DFT results

According to DFT (PBE), hcp Hf (space group P63/mmc) (remark: without LO-TO splitting) has a top optical phonon of 96 cm⁻¹.

According to MACE-MPA-0 (machine-learned potential), HfSiC2 (space group P3m1) (remark: doubtful: it relaxed to a cell whose proportions differ from the given one's by over 8%; without LO-TO splitting) has a top optical phonon of 638 cm⁻¹.

According to SevenNet-l3i5 (machine-learned potential), TeZn (+1.6% (001) biaxial strain, out-of-plane dimension fixed) (remark: without LO-TO splitting) has a top optical phonon of 159 cm⁻¹. As measured, unstrained TeZn (zinc blende, F-43m) has a highest zone-centre phonon of 177 cm⁻¹ (single crystal, 300 K, off-resonance Raman).

At the DFT (PBEsol) level, CuInTi2 (space group I4/mmm) (remark: without LO-TO splitting) shows a top optical phonon of 279 cm⁻¹.

At the MACE-MPA-0 (machine-learned potential) level, TaNbN2 (space group P-6m2) (remark: without LO-TO splitting) shows a top optical phonon of 566 cm⁻¹.

At the DFT (PBE) level, MoW2 (space group P-3m1) (remark: without LO-TO splitting) shows a top optical phonon of 224 cm⁻¹.

At the r2SCAN+rVV10 level, OTeTh (space group P4/nmm) (remark: without LO-TO splitting) shows a top optical phonon of 409 cm⁻¹.

According to PET-OMat-S (machine-learned potential), CHfNbSi (space group P4/mmm) (remark: without LO-TO splitting) has a top optical phonon of 460 cm⁻¹.

According to DFT (PBEsol), KF (space group Fm-3m) (at 3 GPa) (remark: without LO-TO splitting) has a top optical phonon of 218 cm⁻¹. As measured, KF (Fm-3m) at ambient pressure has a highest zone-centre phonon of 185.8 cm⁻¹.

At the DFT (PBEsol) level, HgCdSeTe (space group Pmm2) (remark: without LO-TO splitting) shows a top optical phonon of 171 cm⁻¹.

According to DFT (PBEsol), 2H-Si (at 2 GPa) (remark: without LO-TO splitting) has a top optical phonon of 514 cm⁻¹. As measured, Si (4-layer polytype, P63/mmc) at ambient pressure has a highest zone-centre phonon of 516 cm⁻¹ (powder, Raman at room temperature).

At the DFT (PBEsol) level, bromargyrite (AgBr) (at 4 GPa) (remark: without LO-TO splitting) shows a top optical phonon of 110 cm⁻¹. Measurements on AgBr (Fm-3m) at ambient pressure find a highest zone-centre phonon of 79 cm⁻¹ (290 K, far-infrared reflection).

At the PET-OMAD-S (machine-learned potential) level, CsCl-type BrCs (at 2 GPa) (remark: without LO-TO splitting) shows a top optical phonon of 89 cm⁻¹. As measured, BrCs (Pm-3m) at ambient pressure has a highest zone-centre phonon of 76.39 cm⁻¹ (measured phonon dispersion).

At the DFT (PBEsol) level, AgAu2Sn (space group P-6m2) (remark: without LO-TO splitting) shows a top optical phonon of 166 cm⁻¹.

At the DFT (PBEsol) level, tetragonal YC2 (space group I4/mmm) (remark: without LO-TO splitting) shows a top optical phonon of 1647 cm⁻¹.

According to DFT (PBEsol), Cu6IrRh (space group P-6m2) (remark: without LO-TO splitting) has a top optical phonon of 264 cm⁻¹.

According to r2SCAN meta-GGA, BaZnO2 (space group P3121) (remark: without LO-TO splitting) has a top optical phonon of 629 cm⁻¹.

At the DFT (PBEsol) level, RuWMo2 (space group Fm-3m) (remark: without LO-TO splitting) shows a top optical phonon of 180 cm⁻¹.

According to DFT (PBEsol), CN2TiW2 (space group P-6m2) (remark: without LO-TO splitting) has a top optical phonon of 720 cm⁻¹.

According to DFT (PBEsol), C15 TaV2 (remark: without LO-TO splitting) has a top optical phonon of 372 cm⁻¹.

According to DFT (PBEsol), CMgNi3 (space group Pm-3m) (+2% (001) biaxial strain, out-of-plane dimension fixed) (remark: without LO-TO splitting) has a top optical phonon of 605 cm⁻¹.

According to r2SCAN+rVV10, Li10MgSn6F36 (space group P312) (remark: without LO-TO splitting) has a top optical phonon of 626 cm⁻¹.

At the r2SCAN+D4 level, Li2HgO2 (space group I4/mmm) (remark: without LO-TO splitting) shows a top optical phonon of 667 cm⁻¹.

According to r2SCAN+rVV10, Rb4K6Tl5Cl15 (space group P4/mmm) (remark: without LO-TO splitting) has a top optical phonon of 201 cm⁻¹.